Formula	Symmetry	System	Functional	Remark	Result	lab value
trigonal CaSn2Te3	No. 164	-	r²SCAN+rVV10	-	CBM effective mass 0.28 m_e	-
hexagonal K6MnS4	No. 186	-	r²SCAN+rVV10	-	gravimetric heat capacity at constant volume (298 K) 0.626 J/(g K)	-
orthorhombic Ti3IrO	No. 63	-	r²SCAN	-	unscreened plasma energy of the conduction electrons 3.24 eV; minimum principal-axis bare plasma energy ħω_p,min 2.84 eV; lowest plasmon energy 14.59 eV; solar absorptivity of the opaque material 43 %; light transmittance τv of a 10 nm layer 22 %; hyperbolic bandwidth 0.00 eV	-
monoclinic TaOI2	No. 12	fluorine substituting for oxygen, in equilibrium with the phases into which the crystal would decompose	r²SCAN+rVV10 with HSE06 band edges	further charges may be stable	E_form at the VBM (q = +1) -0.93 eV	-
I4/mcm CuAl2(211) on P4/nmm BiOF(001)	-	-	r²SCAN+rVV10 with HSE06 band edges	this method failed a lab check: a barrier's change between two metals on one substrate	p-type Schottky barrier 3.55 eV	-
rhombohedral SrPbTe2	No. 166	-	PBEsol	-	lowest optical-branch frequency at the BZ center (negative for an imaginary mode) 55.60 1/cm; κl,avg (300 K) 1.964 W m-1 K-1; c-axis κ_lat at 300 K 2.014 W m-1 K-1; directionally averaged lattice thermal conductivity at 300 K without isotope scattering 1.975 W m-1 K-1	-
monoclinic Fe7Ga3	No. 12	(100) surface plane, 12.7 Å film	PET-OMat-S (machine-learned potential)	-	surface energy 1.7 J/m²	-
hexagonal CoGaAl2	No. 185	-	r²SCAN	-	theoretical density 5.52 g cm⁻³; decomposition energy (negative if stable) 63 meV/atom; cohesive energy (E_coh) 3.95 eV/atom; DOS at EF 0.17 per eV per atom	-
tetragonal CaAl2Si2	No. 139	-	r²SCAN	-	cell volume per atom 19 Å3/atom	CaAl2Si2 (P-3m1): volume 21.11 Å³/atom (diffraction)
orthorhombic Sr3CrP3	No. 64	-	r²SCAN+rVV10	-	cell volume per atom 26 Å3/atom	-
monoclinic TiMoGe4	No. 12	scandium substituting for titanium, 1 in 6	r²SCAN+D3(BJ)	doubtful: it includes the strain energy of another functional's geometry	substitution energy 0.3 eV	-
orthorhombic TaIrB3	No. 63	-	r²SCAN	-	ΔHf -0.5 eV/atom	-
Bi2S6O21	P-1	-	r²SCAN+SOC	-	valence-band spin splitting 0.00 meV; α (VB spin splitting) 0.00 eV Å; spin-splitting energy ΔE (CB) 0.00 meV; linear spin-splitting coefficient of the conduction band 0.00 eV Å	-
rhombohedral Tl6WO12	No. 148	-	r²SCAN	-	occupation n_2p per O atom 4.9; normalized first moment of the occupied O 2p projected density of states about the VBM -2.09 eV	-
tetragonal MgNi7As2	No. 139	-	r²SCAN	-	ΔHf -0.2 eV/atom	-
Re deposited on InGaAs2(110)	-	-	r²SCAN with HSE06 band edges	this method failed a lab check: a barrier's change between two contacts on one III–V crystal; this method failed a lab check: a barrier's change between two nitrides or other such compounds on Si or Ge	n-type Schottky barrier -0.304 eV; p-type Schottky barrier 0.823 eV	-
tetragonal La2Pd3GaSi4	No. 115	-	r²SCAN	-	cell volume per atom 18 Å3/atom	-
monoclinic HgGeSe	No. 11	(010) surface plane, 9.9 Å film	PBEsol	-	E_vac − E_VBM 4.6 eV	-
monoclinic HfS3	No. 11	at 300 K	r²SCAN+rVV10	-	ω at 50% κph accumulation 55 1/cm; ω at 90% κph accumulation 135 1/cm	-
NaNiScF6	P-31c	-	r²SCAN+U shifted to the HSE06 gap	-	refractive index extrapolated to infinite wavelength 1.47; high-frequency relative permittivity 2.15; RI at 589 nm 1.47; optical birefringence (λ → ∞) 0.039; Δn at 589 nm 0.040; Abbe value 73	-
hexagonal La3CuGeSe7	No. 173	-	r²SCAN+rVV10	-	distance to the convex hull 0.0 meV/atom; cohesive energy (E_coh) 4.96 eV/atom; theoretical density 6.00 g cm⁻³	-
Cs2NaAmCl6 elpasolite	-	-	r²SCAN+rVV10	-	effective density of states for holes at T = 300 K 1.1e+21 cm^-3; splitting between the top valence band and the next same-spin band 0.00 eV; energy spacing ΔE between the α- and β-spin valence-band tops 1.65 eV	-
non-crystalline Zr-Hf-Al-O (cation ratio Zr:Hf:Al = 36:35:29)	-	-	r²SCAN+rVV10	a learned potential made the glass	mass per unit volume 6.53 g cm⁻³	-
orthorhombic HfMoSi	No. 62	-	r²SCAN	-	incompressibility 197 GPa	-
monoclinic K3TiCl6	No. 14	-	r²SCAN+U+rVV10	-	avg. Bader vol. (K) 21.0 Å3; avg. Bader vol. (Ti) 9.5 Å3; avg. Bader vol. (Cl) 31.9 Å3	-
orthorhombic Cu2SiS3	No. 44	electrons as charge carriers	r²SCAN+SOC	The undoped crystal's own electrons and holes change the coefficient by 10 μV/K or more up to 10¹⁹ per cm³ at 600 K and up to 10²⁰ at 900 K, and the second set's often at heavier doping and lower temperature too. Those values hang on the gap, and on giving electrons and holes the same relaxation time. r2SCAN usually makes a gap too narrow. HSE06 gives these bands a gap of 1.14 eV	Seebeck coefficient S at T = 300 K and doping concentration 1e+18 cm⁻³ -505 μV K⁻¹; Seebeck coefficient S at T = 300 K and doping concentration 1e+19 cm⁻³ -309 μV K⁻¹; Seebeck coefficient S at T = 300 K and doping concentration 1e+20 cm⁻³ -128 μV K⁻¹; Seebeck coefficient S at T = 300 K and doping concentration 1e+21 cm⁻³ -44 μV K⁻¹	-
NaCdAlF6	Pnma	-	r²SCAN	-	occupation n_4d per Cd atom 10; normalized first moment of the occupied Cd 4d projected density of states about the VBM -4.39 eV; occupation n_3p per Al atom 0.5; normalized first moment of the occupied Al 3p projected density of states about the VBM -3.11 eV; occupation n_2p per F atom 5.7; normalized first moment of the occupied F 2p projected density of states about the VBM -1.60 eV	-
SnHgS2	P3m1	-	r²SCAN	-	a-axis lattice constant 3.656 Å; unit cell dimension c 9.701 Å	-
rhombohedral Ti2Pd3Cu3	No. 155	-	r²SCAN	-	cell volume per atom 14 Å3/atom	-
AgMnO2	C2/m	-	r²SCAN+U	-	stiffness coefficient c46 -0.6 GPa	-
tetragonal In2GeTe	No. 122	-	HSEsol	-	theoretical min. direct gap 0.48 eV; theoretical band gap in the presence of spin-orbit coupling 0.29 eV; theoretical density 5.64 g cm⁻³; decomposition energy (negative if stable) 15 meV/atom	-
orthorhombic TlCuHfSe3	No. 63	-	r²SCAN	-	u_rms(Tl) along a at 298 K 0.152 Å; rms vibrational amplitude of Tl in the b direction at 298 K 0.167 Å; rms displacement of Tl along c at 298 K 0.209 Å; u_rms(Cu) along a at 298 K 0.137 Å; rms vibrational amplitude of Cu in the b direction at 298 K 0.135 Å; rms displacement of Cu along c at 298 K 0.116 Å	-